DFT results

Sr₂ZnBi₂ in Pmmn, no. 59 was studied in r²SCAN, where its V/N equals 33.9 A^3/atom.

Within r²SCAN, CeNi₄B in P6/mmm, no. 191 is found to have a volumetric mass density of 8.64 g/cc, a cohesive energy E_c of 5.22 eV atom⁻¹ and a DOS at E_F of 0.78 per eV per atom.

Within PBEsol, hR3-CaSi₂ (at a pressure of 4 GPa) is found to have a V/N of 20.7 A^3/atom. As measured, CaSi2 (P-3m1) at ambient pressure has a volume of 22.25 Å³/atom (diffraction).

Within HSE06, K₂NaScCl₆ in Fm3̄m, no. 225 is found to have a theoretical bandgap of 5.53 eV.

Cs₂ScInF₆ (110) in Fm3̄m, no. 225 (film 10.0 angstroms in thickness) was studied in PBE, where its theoretical E_g (direct) equals 3.063 eV.

K₂NiF₆ in Fm3̄m, no. 225 was studied in r²SCAN+rVV10, where its B_0 equals 29 GPa.

Zr₄FeNi in I422, no. 97 was studied in r²SCAN, where its formation energy equals -0.13 eV atom⁻¹.

HgBeCrF₄ in P4/n, no. 85 (transition: Néel) was studied in r²SCAN+U fit to orders, where its Weiss temperature θ from a fit to spin-configuration energies equals -400 K.

Within r²SCAN+rVV10, PbTe in P6₃/mmc, no. 194 is found to have a V/N of 34.5 A^3/atom. As measured, PbTe (Fm-3m) has a volume of 29.18 Å³/atom (diffraction).

Within GW (G0W0 from r²SCAN), α-CsCl is found to have a theoretical bandgap of 8.40 eV. In the lab, it shows a band gap of 8.3 eV.

Within r²SCAN, ZrOsP in Pnma, no. 62 is found to have a width of the hyperbolic energy window of 0.00 eV, a chroma C* of 2, a L* colour parameter of 76, a colour coordinate a* of 1, a b* value of 2 and a plasma energy (minimum over polarisation directions) of 2.69 eV.

TaSeS in P3m1, no. 156 was studied in vdW-DF-cx, where its formation energy equals -0.95 eV atom⁻¹.

Within r²SCAN, BeGeN₂ in Pna2₁, no. 33 is found to have a bulk modulus of 208 GPa, a shear modulus G of 157 GPa and a Young's modulus E of 377 GPa.

FeCo₂Ir₂ in R3̄m, no. 166 was studied in r²SCAN, where its theoretical bandgap equals 0.00 eV.

Ag in Fm-3m (+1.5% shear strain between [110] and [001]) was studied in PBEsol, where its average v_F equals 14.12 10⁵ m/s, its Drude ħω_p (rms average over x, y and z) equals 9.203 eV, its product of resistivity and electron mean free path, averaged over directions equals 8.351 10⁻¹⁶ Ω m² and its τ equals 0.407 GPa. Measurements on unstrained Ag (Fm-3m) find a plasma energy of 9.2 eV (Drude fit with constant interband permittivity).

Within r²SCAN, Y₂MgCu₂ in Cmmm, no. 65 is found to have a magnetization M of 0.00 μB/atom.

Within PBEsol+DMFT at 600 K, MnCrO₄ in Cmcm, no. 63 (double counting: following, kelvin: 600) is found to have a minimum of the magnetic-ion character at the VBM and at the CBM (DMFT, 0 if gapless or if the gap is set by a wide band) of 3 % and an average long-lived magnetic moment of the Mn atoms from DMFT of 4.7 μB.

Within PBEsol, rock-salt ScS in Fm-3m (+0.8% uniaxial strain along [001]) is found to have a volumetric mass density of 3.729 g/cc, a ⟨d_NN⟩ of 2.571 Å, a minimum distance from Sc to its nearest neighbors of 2.571 Å, a longest Sc–neighbour distance in the first coordination sphere of 2.594 Å and an avg. transverse strain ε_T of -0.094 %. In the lab, unstrained ScS (NaCl type, Fm-3m) shows a density of 3.66 g/cm³ (298 K).

K₃NaS₂ in P4̄m2, no. 115 was studied in r²SCAN, where its volumetric mass density equals 1.80 g/cc and its energy above the convex hull of competing phases equals 52 meV per atom.

Within PET-OMAD, Reuss's bound at 300 K (on a structure that the potential relaxed and DFT didn't), calcite-type AlBO3 in R-3c is found to have a MLIP-predicted bulk modulus (Reuss average) at 300 K of 201 GPa. In the lab, AlBO3 (R-3c) shows a bulk modulus of 207.2 GPa (synchrotron powder XRD in a diamond anvil cell at room temperature).

Fe3O2F5 in C2 was studied in r²SCAN+U, where its volumetric mass density equals 4.34 g/cc and its energy above the convex hull of competing phases equals 22 meV per atom.

Within r²SCAN, Tl2CN2 in C2/m is found to have a volumetric mass density of 6.57 g/cc, an energy above the convex hull of competing phases of 81 meV per atom and a cohesive energy E_c of 4.20 eV atom⁻¹.

LiNb2O5 in Cc was studied in r²SCAN, where its V/N equals 11.4 A^3/atom.

Within LAK, WGeSi in Cmcm, no. 63 (biaxially strained by -1% in the (010) plane) is found to have a V/N of 14.2 A^3/atom.

Within r²SCAN with spin-orbit coupling, ΔSCF scaled to measurement, Na₂ZrO₃ in C2/m, no. 12 is found to have an A-band (¹S_0 → ³P_1) absorption energy E_A of trivalent bismuth of 3.88 eV.

Within r²SCAN, PtCu3 in Pm-3m (+1.2% uniaxial strain along [001]) is found to have a lowest optical-branch frequency at the BZ center (negative for an imaginary mode) of 135.8 cm-1.

fcc Rh was studied in PBE, where its V/N equals 14.1 A^3/atom. When Rh (Fm-3m) is measured, the volume is 13.75 Å³/atom (diffraction).

Within PBEsol, Rb2PtS2 in Immm is found to have a lowest optical-branch frequency at the BZ center (negative for an imaginary mode) of 59.63 cm-1, a direction-averaged lattice contribution to the thermal conductivity at 300 K of 3.244 W m-1 K-1 and a mean κ_lat of the monoisotopic crystal at T = 300 K of 3.268 W m-1 K-1.

Within HSE06, LaPS in Pnma, no. 62 is found to have a magnetization M of 0.00 μB/atom.

LaVO₄ in I4₁/a, no. 88 was studied in PBE, where its formation energy equals -3.01 eV atom⁻¹.

Within MS2, Ti3NbH8 in Pm-3m is found to have a V/N of 7.3 A^3/atom.

Within SCAN, half-Heusler LuPtSb is found to have a V/N of 22.2 A^3/atom.